Calculated properties

K2PtSe2 in Immm / vdW-DF-cx / ΔHf: -0.91 eV/atom
Rb3KAs2O5 in Cm / an optimally tuned hybrid with spin-orbit coupling / calculated Eg: 5.88 eV
EuRhAs in Pnma / r²SCAN / calculated Eg: 0.00 eV
tetragonal ordered K0.5Cs0.5Cl0.5I0.5 in #123, at a pressure of 0.5 GPa / HSE06@PBE / calculated smallest direct gap: 4.980 eV
LiCoGe in P63/mmc, no spin / r²SCAN / density: 6.34 g/cc / cohesive energy per atom: 3.50 eV/atom / DOS(EF): 0.613 per eV per atom
orthorhombic TaPd2 in #71 / optB88-vdW / volume: 15.9 Å^3/atom [lab value: volume = 15.36 Å³/atom (diffraction)]
LaB3C3 clathrate / r²SCAN / optical dielectric constant: 10.83 / lowest zone-center optical phonon frequency: 130 cm-1 / top of the phonon spectrum at Γ with the LO–TO correction applied: 901 cm-1
trigonal WMoCSi in #156 / LDA / ΔHf: -0.12 eV/atom
D022 titanium trialuminide / GGA-PBEsol (remark: doubtful) / phonon-limited electrical resistivity ρc at 300 K: 10.46 μΩ·cm [lab value: TiAl3 (I4/mmm): resistivity = 20 μΩ cm (film, approximate value)]
tetragonal ordered Hf0.25Zr0.75O2 in #111 / GGA-PBEsol / unit-cell parameter a: 5.061 angstrom / c: 5.165 angstrom
monoclinic Re2O(PO4)2F in #5 / r²SCAN / ΔHf: -2.02 eV/atom
monoclinic Y2MgFeO6 in #14 / r²SCAN+U / density: 5.29 g/cc
monoclinic HB4O5F3 in #4 / HSE06 / calculated Eg: 10.02 eV
wurtzite cadmium(II) sulfide, (0001) plane strained biaxially by -1% / GGA-PBEsol (remark: doubtful) / total (electronic + ionic) dielectric constant: 9.5 [lab value: unstrained CdS (P63mc): static permittivity = 9.4 (low frequency)]
In3AsTe2Br2 in P3m1 / r²SCAN / density: 4.85 g/cc / decomposition energy ΔEd (compound minus competing phases): 20 meV per atom / cohesive energy per atom: 2.78 eV/atom
trigonal ordered GaTe0.75Se0.25 in #156, ε_[0001] = +1%, uniaxial / PBE+D3(BJ) / directionally averaged hole effective mass (harmonic mean): 0.154 mₑ
PbCN2 in C2/m / r²SCAN+rVV10 / electron density-of-states effective mass: 0.70 mₑ / electron effective mass in the lightest direction: 0.44 mₑ / heaviest principal electron mass: 1.17 mₑ / splitting between the lowest and next conduction bands at the conduction band minimum: 1.59 eV / density of states effective mass of holes mdh: 1.88 mₑ / smallest principal effective mass of holes: 0.33 mₑ
Hg2O in P21/c / HSE06 / calculated Eg: 0.87 eV
tetragonal TiMoCu2 in #99 / MACE-MPA-0 (machine-learned potential) / volume: 14.0 Å^3/atom
triclinic Li3Cr2O5 in #1 / r²SCAN+U / density: 3.98 g/cc / decomposition energy ΔEd (compound minus competing phases): 17 meV per atom
orthorhombic HfPtGe in #62 / r²SCAN+D4 / density: 14.80 g/cc / decomposition energy ΔEd (compound minus competing phases): 93 meV per atom / DOS(EF): 0.05 per eV per atom
LiLaSiS4 in Ama2 / r²SCAN+rVV10 / electron band mass: 1.12 mₑ
tetragonal CaCrN2 in #122 / r²SCAN / density: 3.81 g/cc / decomposition energy ΔEd (compound minus competing phases): 165 meV per atom / cohesive energy per atom: 4.70 eV/atom
monoclinic V2O5 (vanadia) in #9, spin-paired calculation / r²SCAN / calculated smallest valence-to-conduction band separation at the same k-point: 3.21 eV [lab value: V2O5 (Pmmn): smallest direct gap = 2.3 eV (powder, diffuse reflectance)]